We ran DFT (r2SCAN) on LuPt2Si2 (P4/nmm, No. 129) and found that its volume is 16.7 Å³/atom. When LuPt2Si2 (I4/mmm) is measured, the volume is 16.67 Å³/atom (diffraction).
When Sc3CuAu2Zn3 (P-62m, No. 189) is calculated with DFT (r2SCAN), the elastic constant (C11) is 151 GPa, the elastic constant (C12) is 80.0 GPa, the elastic constant (C13) is 95.5 GPa, the elastic constant (C33) is 118 GPa and the elastic constant (C44) is 60.0 GPa.
When Fe2Co3 (R-3m, No. 166) is calculated with DFT (r2SCAN), the elastic constant (C11) is 375 GPa, the elastic constant (C12) is 117 GPa, the elastic constant (C13) is 100 GPa, the elastic constant (C33) is 403 GPa, the elastic constant (C44) is 105 GPa and the elastic constant (C14) is -35.6 GPa.
When Ba3Ta4O12 (Im-3m, No. 229) is calculated with DFT (r2SCAN), the field gradient Vzz (Ba) is 0.54 ×10²¹ V/m², the field gradient's asymmetry (Ba) is 0.00, the quadrupole coupling size (Ba) is 3.11 MHz, the highest NQR line (Ba) is 1.55 MHz, the field gradient Vzz (Ta) is 7.01 ×10²¹ V/m² and the field gradient's asymmetry (Ta) is 0.00.
When ZrNiGe (Pnma, No. 62) is calculated with DFT (r2SCAN), the colour CIELAB (L*) is 75, the colour CIELAB (a*) is 1, the colour CIELAB (b*) is 1 and the colour CIELAB (C*) is 2.
When Ru2Si deposited on ZnS(001) is calculated with r²SCAN with HSE06 band edges (remark: this method failed a lab check: a barrier's change between two contacts on one III–V crystal; this method failed a lab check: a barrier's change between two nitrides or other such compounds on Si or Ge), the electron barrier is 1.41 eV and the hole barrier is 1.95 eV.
We ran r²SCAN+U+rVV10 on Rb3Cd2NiCl9 (P-3m1, No. 164) and found that its energy above hull is 31 meV/atom and its density is 3.67 g/cm³.
When NiTi2Te5 (Pm, No. 6) is calculated with r²SCAN+rVV10, the density is 6.44 g/cm³, the energy above competing phases is 10 meV/atom, the cohesive energy is 4.08 eV/atom and the states at Fermi level is 0.39 per eV per atom.
When Cs2FeBrF6 (I4/mmm, No. 139) (-2.4% strain applied along the [110] axis) is calculated with LDA+U, the largest spin moment on one atom is 4.149 μB, the energy relative to the unstrained cell is 2.248 meV/atom and the uniaxial stress, positive in tension is -1.721 GPa.
We ran MS0 on Zr4N5 (I4/m, No. 87) (remark: doubtful: it includes the strain energy of another functional's geometry) and found that its formation energy is -1.67 eV/atom.
We ran hybrid DFT (HSE06) on BaCuInP2 (C2/m, No. 12) and found that its calculated band gap is 0.83 eV.
When Te2Se (P6_3mc, No. 186) is calculated with CHGNet 0.3.0+D3(BJ) (machine-learned potential) (remark: doubtful: it relaxed to a cell whose proportions differ from the given one's by over 8%; without LO-TO splitting), the highest zone-center phonon frequency is 153 cm-1.
When C10H14MnN8O2 (P-1) is calculated with r²SCAN+rVV10 shifted to the HSE06 gap, the onset of direct absorption at 1 per μm is 5.31 eV, the calculated onset above band gap is 0.08 eV, the direct absorption at 589 nm is 0.00 per μm and the efficiency of an ideal solar cell 0.5 μm thick by direct absorption is 0.0 %.
When Ca2ZrPt4Ge3 (P-4m2, No. 115) is calculated with DFT (r2SCAN), the interband ε2 (0.5 eV) is 58, the interband ε2 (0.75 eV) is 33, the interband ε2 (1 eV) is 24, the interband ε2 (1.25 eV) is 18, the interband ε2 (1.5 eV) is 17 and the interband ε2 (2 eV) is 15.
When Zn4B2O7 (C2, No. 5) is calculated with DFT (r2SCAN), the hole mass (at 21° from the normal to the ab plane) is 4.9 m_e, the hole mass (along b) is 10 m_e and the hole mass (at 4° from [10−1]) is 14 m_e.
We ran AMSET without the carriers' screening of phonons (r²SCAN's bands fitted to HSE06's, with spin-orbit coupling) on hexagonal CdS and found that its share of polar phonons in the pure crystal's scattering of holes at 600 K is 95 %, its ratio of the best axis's peak power factor with holes at 600 K by AMSET to the worst axis's at that doping is 1.1, its peak power factor with holes at 600 K by AMSET along the best axis is 12.7 μW/(cm K²), its conductivity with 10¹⁹ holes per cm³ at 600 K by AMSET is 8 S/cm and its mobility with 10¹⁹ holes per cm³ at 600 K by AMSET is 5 cm²/(V s).